First-principles data

compound & symmetry & system & lab value & method & remark & result \\
\hline
KHTe & Amm2 & - & - & HSE06 & - & calculated smallest direct gap 3.17 eV \\
hcp Zn & P6$_{3}$/mmc & uniaxial strain ε = +1.2% along [11$\bar{2}$0] & unstrained Zn (P63/mmc): band gap = 0 eV (a metal, no gap) & PBEsol & - & calculated band gap 0.00 eV \\
ZrO$_{2}$ & P4$_{2}$/m & - & ZrO2 (phase not stated): density = 5.82 g/cm³ (300 K), cohesive energy = 7.573 eV per atom (heats of formation) & PBE & - & density 3.34 g/cm³; decomposition energy (negative if stable) 144 meV/atom; cohesive energy 7.42 eV per atom \\
Se2Br2 & P21/c & - & - & r²SCAN+D4 & - & density 4.05 g/cm³; decomposition energy (negative if stable) 5 meV/atom \\
PdNa$_{2}$P$_{2}$ & Cmcm & - & - & r²SCAN+rVV10 & - & magnetization M 0.00 μB per atom \\
Au$_{6}$La$_{2}$Si$_{3}$ & P$\bar{6}$2m & - & - & r²SCAN & - & density 11.33 g/cm³; decomposition energy (negative if stable) -5 meV/atom; cohesive energy 4.50 eV per atom; DOS at E$_{F}$ 0.41 per eV per atom \\
rhombohedral Sb & R-3m & -1% biaxial strain in the (0001) plane & - & PBEsol & - & softest optical mode frequency at q = 0 (negative if unstable) 98.69 cm⁻¹ \\
AgK$_{3}$Cl$_{4}$ & R3m & - & - & r²SCAN+rVV10 & - & density 2.61 g/cm³; decomposition energy (negative if stable) 46 meV/atom; cohesive energy 3.24 eV per atom \\
Al$_{2}$CoF$_{9}$ & P$\bar{3}$m1 & - & - & r²SCAN+U & the magnetic order is undecided & largest atom-resolved magnetic moment 3.20 Bohr magnetons; saturation magnetization 0.00 T; energy change from FM to the most stable non-FM ordering -3 meV per magnetic atom \\
Au$_{2}$HgSe$_{2}$ & C2/c & - & - & HSE06 & - & V/N 37.9 Å3/atom \\
Pb$_{2}$K$_{2}$Se$_{3}$ & R3 & - & - & PBEsol & - & magnetization M 0.00 μB per atom \\
NbTiInN$_{4}$ & Ima2 & - & - & HSE06 & - & calculated smallest direct gap 1.97 eV \\
TiFeK$_{2}$Se$_{4}$ & P2/c & - & - & r²SCAN & - & largest atom-resolved magnetic moment 3.53 Bohr magnetons; saturation magnetization 0.00 T; energy change from FM to the most stable non-FM ordering -10.2 meV per magnetic atom \\
PtSnSe$_{4}$ & C2/m & nanosheet, 2 layers thick & - & PBE+D3(BJ) & - & cleaving energy 0.44 J/m2 \\
AlB$_{2}$N$_{3}$ & I$\bar{4}$m2 & - & - & PBEsol & - & bulk elastic modulus 302 GPa \\
GaInN$_{2}$ & R3m & - & In0.5Ga0.5N (alloy, wurtzite, P63mc): band gap = 1.75 eV (film, 295 K, optical absorption) & HSE06 & - & calculated band gap 1.25 eV \\
NbTaC & P3m1 & - & - & TPSS & - & calculated band gap 0.00 eV \\
Ta2O5 & Pmmn & (010) surface, 19.5 Å film & - & PBEsol & - & surface energy σ 0.74 J/m2 \\
CaGe$_{3}$Te$_{4}$ & R3m & - & - & r²SCAN+rVV10 & - & density 5.45 g/cm³; cohesive energy 3.53 eV per atom \\
Li$_{2}$HI & P4/mmm & - & - & PET-OMAD-S (machine-learned potential) & - & V/N 20.0 Å3/atom \\
MgZnO2 & P3m1 & +1% biaxial strain in the (0001) plane & - & PBEsol & - & G$_{VRH}$ 41.91 GPa; E$_{Hill}$ 113.2 GPa; elastic stiffness constant C$_{11}$ 195.1 GPa; elastic stiffness constant C$_{12}$ 109.8 GPa; elastic stiffness constant C$_{13}$ 98.63 GPa \\
rocksalt CaS & Fm$\bar{3}$m & uniaxial strain ε = -1% along [001] & - & MACE-MPA-0+D3(BJ) (machine-learned potential) & - & strain energy per atom 0.981 meV/atom; uniaxial stress (tension positive) -1.425 GPa \\
Ga$_{6}$Yb & P4/nbm & - & - & r²SCAN & - & E$_{form}$ -0.31 eV per atom \\
HfSSe & P3m1 & sheet, 1 layer & - & PBE+D3(BJ) & - & cleaving energy 0.41 J/m2 \\
Ga$_{2}$In$_{2}$P$_{3}$As & R3m & - & - & PBEsol & - & E$_{form}$ -0.25 eV per atom \\
CuNaP & P6$_{3}$/mmc & - & - & r²SCAN+rVV10 & - & density 3.56 g/cm³; decomposition energy (negative if stable) 106 meV/atom; cohesive energy 3.23 eV per atom; DOS at E$_{F}$ 0.52 per eV per atom \\
Cs4BaI6 & C2/m & - & - & r²SCAN+rVV10 & - & density 3.70 g/cm³; decomposition energy (negative if stable) 73 meV/atom; cohesive energy 3.09 eV per atom \\
K2PdF6 & P-3m1 & - & - & r²SCAN+rVV10 & - & magnetization M 0.00 μB per atom \\
Ni$_{2}$SiO$_{4}$ & Fd$\bar{3}$m & - & - & r²SCAN+U+rVV10 & - & magnetization M 0.00 μB per atom \\
ZnSr$_{2}$N$_{2}$ & I4/mmm & - & a = 3.857, c = 12.935 Å (diffraction) & PBEsol & - & density 4.827 g/cm³; mean nearest-neighbour distance 2.097 angstrom; lattice parameter a 3.817 angstrom; unit-cell edge length c 12.69 angstrom; average nearest-neighbor distance at the 5-coordinate Sr site 2.667 angstrom \\
AlCuIr$_{2}$ & P3m1 & - & - & PBEsol & - & softest optical mode frequency at q = 0 (negative if unstable) 89.86 cm⁻¹ \\
PdTa$_{2}$Se$_{6}$ & C2/m & nanosheet, 2 layers thick & - & PBE+D3(BJ) & - & cleaving energy 0.55 J/m2 \\